We ran r2SCAN on 12R-Cs2NaAlF6 and found that its electron Frohlich coupling is 4.18, its electron polaron binding is 160 meV, its electron polaron mass is 1.3 m_e, its hole Frohlich coupling is 30.3 and its mean longitudinal polar phonon is 36 meV.

We ran r2SCAN+rVV10 on BaGeSe2 (Pmc21) (T = 300 K) and found that its frequency below which heat is carried (50%) is 42 cm-1 and its frequency below which heat is carried (90%) is 97 cm-1.

In the lab, YAs (Fm-3m) shows a volume of 24.21 Å³/atom (diffraction). When rock salt YAs (Fm-3m) is calculated with r2SCAN+rVV10, the volume is 24 Å³ per atom.

When Im-3m V(110) on P-3m1 Nd2O2Se(01-11) is calculated with r2SCAN+rVV10 (remark: this method failed a lab check: work of separation), the work of separation is 1.82 J/m².

We ran r2SCAN on Ca2AgSbS4 (Fmm2) (remark: signs depend on the cell's orientation) and found that its second-harmonic coefficient (d32) is -20.4 pm/V, its second-harmonic coefficient (d31) is -14.3 pm/V and its second-harmonic coefficient (d33) is -1.98 pm/V.

When Sc3CuPt (P2/m) (1 + 1 superlattice) is calculated with OFR2, the density of states within about 0.4 eV of the Fermi level is 0.822 states/eV per atom.

When CaRu2Sb2 (calcium ruthenium antimonide) (I4/mmm) is calculated with r2SCAN, the field gradient Vzz (Ca) is -1.88 ×10²¹ V/m², the field gradient's asymmetry (Ca) is 0.00, the quadrupole coupling size (Ca) is 1.86 MHz, the highest NQR line (Ca) is 0.398 MHz, the field gradient Vzz (Ru) is 0.25 ×10²¹ V/m² and the field gradient's asymmetry (Ru) is 0.00.

We ran r2SCAN on Ag2BiScSe4 (silver bismuth scandium selenide) (P2/m) and found that its bulk over shear modulus is 3.31, its longitudinal sound speed is 3.59 km/s, its transverse sound speed is 1.67 km/s, its mean sound speed is 1.88 km/s, its Debye temperature is 195 K and its minimum lattice thermal conductivity is 0.47 W/(m K).

When HgZn3S3Te (R3m) is calculated with r2SCAN, the lattice constant a is 3.981 Å and the lattice constant c is 40.30 Å.

We ran r2SCAN+rVV10 on InAs(110) (F-43m) covered by LuRh2(110) (Fd-3m) and found that its shortest distance across is 2.38 Å and its interface dipole is -0.238 eV.

When intermetallic PdAg2Zn5 (I4/mmm) is calculated with r2SCAN, the interband ε2 (3 eV) is 9.1 and the interband ε2 (5 eV) is 4.8.

When SrCu2AgSb2 (strontium copper silver antimonide) (P-3m1) is calculated with r2SCAN, the mean Bader charge (Sr) is 1.39 e, the mean Bader charge (Cu) is 0.03 e, the mean Bader charge (Ag) is 0.01 e and the mean Bader charge (Sb) is -0.72 e.

In the lab, Ba2ZnS3 (Pnma) shows a volume of 26.74 Å³/atom (diffraction). When Ba2ZnS3 (barium zinc sulfide) (Pnma) is calculated with r2SCAN, the volume is 27 Å³ per atom.

We ran r2SCAN+U on Y2FeNpO8 (Cmmm) and found that its sizes of spin moments (with spin-orbit coupling, Fe) is 3.88 μB.

We ran LDA on LaRuCuB2 (lanthanum ruthenium copper boride) (I-4m2) and found that its formation energy is -0.2 eV per atom.

When a (10-10)-oriented surface of intermetallic CaMg6Y2 (P6/mmm) (d_slab = 15.6 Å) is calculated with HSE06, the calculated band gap is 0.0 eV.

When Ba5Cd2Sb4O2 (C2/m) is calculated with r2SCAN+rVV10, the calculated band gap is 0.1 eV.

We ran r2SCAN+rVV10 on C10H10CdCl2N2S2 (Fdd2) and found that its energy above hull is 205 meV/atom, its cohesive energy is 4.64 eV/atom and its density is 1.96 g/cm³.

We ran r2SCAN on intermetallic ScIr5Ga4 (P4/mmm) and found that its colour CIELAB (L*) is 72, its colour CIELAB (a*) is 2, its colour CIELAB (b*) is 0.00 and its colour CIELAB (C*) is 2.

When electrons in W7MoSe16 (P-6m2) is calculated with r2SCAN+SOC (remark: The undoped crystal's own electrons and holes change the coefficient by 10 μV/K or more up to 10¹⁸ per cm³ at 900 K, and the second set's often at heavier doping and lower temperature too. Those values hang on the gap, and on giving electrons and holes the same relaxation time. r2SCAN usually makes a gap too narrow. HSE06 gives these bands a gap of 1.40 eV), the highest power factor over relaxation time (300 K) is 16 ×10¹⁰ W/(m K² s), the highest power factor over relaxation time (600 K) is 46 ×10¹⁰ W/(m K² s) and the highest power factor over relaxation time (900 K) is 73 ×10¹⁰ W/(m K² s).

When La(H2PO2)3 (P-1) is calculated with r2SCAN, the elastic constant (C45) is -2.5 GPa, the elastic constant (C46) is -2.5 GPa and the elastic constant (C56) is 1.2 GPa.

When TiTaTe4 (P-3m1) is calculated with r2SCAN+rVV10, the net magnetic moment is 0.0 μB per atom.

When a rhenium dopant on a molybdenum site (Re_{Mo}) in ordered W0.5Mo0.5S2 (P-3m1) is calculated with r2SCAN+rVV10 with HSE06 band edges, the zero phonon line (hole capture at charge 0) is 0.89 eV, the relaxation energy (hole capture at charge 0) is 0.25 eV, the mean phonon energy (hole capture at charge 0) is 22 meV, the lower bound on the Huang Rhys factor (hole capture at charge 0) is 11.3, the classical barrier to nonradiative capture (hole capture at charge 0) is 0.41 eV and the emission peak if radiative (hole capture at charge 0) is 0.64 eV.

When Ag6TaVS8 (silver tantalum vanadium sulfide) (P-4m2) is calculated with r2SCAN+rVV10, the electrons per atom (filled shells, Ag 4d) is 9.7, the band centre from the valence band top (filled shells, Ag 4d) is -3.90 eV, the electrons per atom (filled shells, Ta 5d) is 3.8, the electrons per atom (filled shells, V 3d) is 3.8, the band centre from the valence band top (filled shells, V 3d) is -3.05 eV and the electrons per atom (filled shells, S 3p) is 4.7.